Simulation summary

We ran r2SCAN meta-GGA on tetragonal SrAu$_{4}$ (I4/mmm, no. 139) and found that its electric field gradient V$_{zz}$ at Sr is -5.86 ×10²¹ V/m², its EFG asymmetry (Sr) is 0.00, its modulus of the strontium nuclear quadrupole coupling e²Qq/h is 43.2 MHz and its Sr NQR frequency ν$_{NQR}$ (highest line) is 7.20 MHz.
We ran HSE06+BSE on t-lanthanum orthovanadate (remark: doubtful) and found that its binding energy E$_{bind}$ of the lowest momentum-direct exciton is 1.069 eV, its excitation energy of the lowest-lying bright excitonic state is 3.956 eV and its n at 589 nm including e–h interaction is 2.113.
We ran strained cells' levels (r²SCAN, without spin-orbit coupling) on Ge3SiTe6 (R3) (temperature: 600, bands: hse06, carriers: electrons, doping: 19) and found that its deformation potential Ξ of the conduction band is 0.7 eV.
We ran r2SCAN meta-GGA on orthorhombic CaNi$_{5}$B$_{2}$ (Immm, no. 71) and found that its elastic constant C$_{11}$ is 251 GPa, its elastic constant C$_{12}$ is 136 GPa, its elastic constant C$_{13}$ is 127 GPa, its elastic constant C$_{22}$ is 277 GPa, its elastic constant C$_{23}$ is 103 GPa and its elastic constant C$_{33}$ is 221 GPa.
We ran HSE06+D3(BJ) on C2F6O3 (P-1) (at 3 GPa) and found that its cell volume per atom is 10.7 Å³ per atom. In the lab, C2F6O3 (P-1) at ambient pressure shows a volume of 12.73 Å³/atom (diffraction).
When monoclinic AgMnS$_{2}$ (C2/m, no. 12) is calculated with r2SCAN meta-GGA, the resistivity–mean free path product along the worst axis is 95.8 ×10⁻¹⁶ Ω m².
When Te vacancy in MgCdTe2 (Cm) (site 2a at 0.31 0 0.44) is calculated with r²SCAN+rVV10 with HSE06 band edges, the unpaired electron count at charge +2 is 0.00, the unpaired electron count at charge 0 is 0.00, the unpaired electron count at charge -1 is 1 and the unpaired electron count at charge -2 is 0.00.
When the (10-11) surface of SrAs2O6 (P63/mcm) (7.9 Å film) is calculated with HSE06 hybrid DFT, the surface IP is 8.19 eV.
When the Mössbauer signal from 193Ir nuclei in orthorhombic Ba$_{4}$AlIr$_{2}$O$_{10}$ (Cmc2$_{1}$, no. 36) is calculated with r2SCAN meta-GGA, the site-averaged isomer shift δ$_{IS}$ (rel. to Ir metal) is -0.40 mm/s.
We ran r²SCAN + SOC on electrons in the conduction band of alpha-aluminium hydride and found that its maximum S²σ/τ at 300 K is 2.6 ×10¹⁰ W/(m K² s), its maximum S²σ/τ at 600 K is 7.2 ×10¹⁰ W/(m K² s) and its maximum S²σ/τ at 900 K is 13 ×10¹⁰ W/(m K² s).
When Nb3Ta2Mo2 (R-3m) is calculated with r2SCAN meta-GGA, the C$_{33}$ is 311.5 GPa, the C$_{44}$ is 74.16 GPa, the Poisson's ratio (Voigt–Reuss–Hill average) is 0.389, the longitudinal wave velocity of the polycrystalline aggregate is 4.888 km s⁻¹, the transverse acoustic velocity v$_{T}$ in polycrystalline form is 2.086 km s⁻¹ and the θ$_{D}$ from the mean sound velocity is 271.8 K.
We ran HSE06 hybrid DFT on the (11-1) surface of SrLaO2(O2) (Cm) (ending in O over O and SrLa, from the bulk band edges) and found that its surface electron affinity χ is 5.02 eV.
We ran r²SCAN+rVV10 on cubic CaF$_{2}$ (111) with a hexagonal Hf$_{5}$Ge$_{3}$ (0001) overlayer and found that its d$_{min}$ (film–substrate) is 2.15 Å and its interface dipole Δ is 1.23 eV.
We ran r2SCAN meta-GGA on triclinic MgAl$_{5}$ (P1, no. 1) and found that its number of 3p electrons per aluminum atom in filled states is 2.2 and its occupied Al 3p band centre relative to E$_{F}$ is -4.20 eV.
We ran r2SCAN meta-GGA on orthorhombic CaB$_{5}$O$_{7}$F$_{3}$ (Cmc2$_{1}$, no. 36) (at 600 kelvin) and found that its 3rd-order/2nd-order force ratio in percent for thermal displacements with classical statistics is 16.
When the (100) face of tetragonal Sr$_{2}$ZrO$_{4}$ (P4$_{2}$/ncm, no. 138) is calculated with r2SCAN meta-GGA, the surface energy γ is 1.05 J/m².
We ran r2SCAN meta-GGA on trigonal NiPd$_{2}$Sb$_{6}$ (P-31m, no. 162) and found that its electronic density of states at the Fermi level N(E$_{F}$) is 0.37 per eV per atom.
We ran r2SCAN meta-GGA on Ni2GaAl2 (P-3m1) and found that its number of 3p electrons per aluminum atom in filled states is 2.2 and its occupied Al 3p band centre relative to E$_{F}$ is -3.84 eV.
When trigonal Fe$_{3}$RhPt$_{2}$ (P3m1, no. 156) is calculated with HSE06 hybrid DFT, the cell volume per atom is 14.1 Å³ per atom.
When electrons in the conduction band of orthorhombic LuBiO$_{3}$ (Pnma, no. 62) is calculated with r²SCAN + SOC, the Seebeck coefficient at 300 K and a carrier concentration of 1e+18 cm⁻³ is -618 uV/K, the Seebeck coefficient at 300 K and a carrier concentration of 1e+19 cm⁻³ is -423 uV/K, the Seebeck coefficient at 300 K and a carrier concentration of 1e+20 cm⁻³ is -247 uV/K and the Seebeck coefficient at 300 K and a carrier concentration of 1e+21 cm⁻³ is -101 uV/K.
We ran r2SCAN meta-GGA on the Mössbauer signal from 193Ir nuclei in cubic LaScIr$_{4}$ (F-43m, no. 216) and found that its δ(Ir) relative to metallic Ir is 1.08 mm/s.
We ran r²SCAN+rVV10 on $\mathrm{V_{Pt}}^{0}$ in tetragonal FePt$_{4}$Ni$_{4}$ (I4/mmm, no. 139) (simulation box of 27 atoms) and found that its density of states within about 0.4 eV of the Fermi energy is 0.754 states/eV per atom, its spin polarisation of the electronic states near the Fermi level is -50.19 %, its cell spin magnetic moment is 23.25 μB and its maximum spin magnetic moment on a single atom is 3.394 μB.
When orthorhombic MnCo$_{5}$Tl$_{6}$ (Cmmm, no. 65) is calculated with PET-OMat-S (machine-learned potential), the lowest optical-branch frequency at the BZ center (negative for an imaginary mode) is 41.23 cm⁻¹.
When monoclinic RbCuZrSe$_{3}$ (P2$_{1}$/m, no. 11) is calculated with HSE06 hybrid DFT, the calculated minimum direct energy gap is 1.06 eV and the bandgap calculated with spin–orbit coupling (SOC) is 0.97 eV. Experimentally, RbCuZrSe3 (Cmcm) has a band gap of 0.95 eV (diffuse reflectance).
When trigonal NiSb$_{2}$O$_{6}$ (nickel(II) antimonate) (P321, no. 150) is calculated with r²SCAN+U, the hole eff. mass (ab plane) is 8.1 m0 and the hole eff. mass (c direction) is 26 m0.
We ran r2SCAN meta-GGA on monoclinic WRh$_{4}$Ir$_{2}$Pt$_{2}$ (C2/m, no. 12) (remark: metallic, and in good metals electrons carry most of the heat) and found that its Pugh's ductility index (B/G) is 1.89, its v$_{l}$ is 5.38 km s⁻¹, its transverse sound velocity is 3.00 km s⁻¹, its Debye-averaged speed of sound is 3.34 km s⁻¹, its Debye temperature (Θ$_{D}$) is 408 K and its amorphous limit of the lattice thermal conductivity is 1.1 W/mK.
When monoclinic Mn$_{2}$PtBr$_{8}$ (C2/m, no. 12) is calculated with r²SCAN+U+rVV10, the electric field gradient V$_{zz}$ at Mn is 4.15 ×10²¹ V/m², the EFG asymmetry (Mn) is 0.54, the modulus of the manganese nuclear quadrupole coupling e²Qq/h is 33.1 MHz and the Mn NQR frequency ν$_{NQR}$ (highest line) is 9.46 MHz.
When monoclinic Nb$_{10}$C$_{7}$ (C2/m, no. 12) is calculated with r2SCAN meta-GGA, the lightness (L*) is 78, the CIE a* is -1, the b* (CIELAB color) is 1 and the CIELAB chroma is 1.
We ran r2SCAN meta-GGA on SrSi6 (Cmcm) and found that its resistivity–mean free path product along the worst axis is 64.7 ×10⁻¹⁶ Ω m².
When orthorhombic Ni$_{6}$Al$_{5}$Si (Cmmm, no. 65) is calculated with r2SCAN meta-GGA, the lowest optical-branch frequency at the BZ center (negative for an imaginary mode) is 100.2 cm⁻¹.
We ran r2SCAN meta-GGA on BaYZn2 (P4/mmm) and found that its Re(ε) at 633 nm is -2.0 and its optical dielectric constant (imaginary part, 633 nm) is 16.
When monoclinic Hf$_{2}$Pt$_{2}$SnGe (Pm, no. 6) is calculated with r²SCAN shifted to the HSE06 gap, the calculated absorption threshold measured from the band-gap energy is 0.62 eV, the direct optical absorption onset E$_{onset}$ at 10 μm⁻¹ is 2.37 eV, the α$_{direct}$ at λ = 589 nm is 3.5 per μm and the maximum theoretical PV efficiency for a 0.5-micrometer-thick absorber (direct absorption only) is 15.9 %.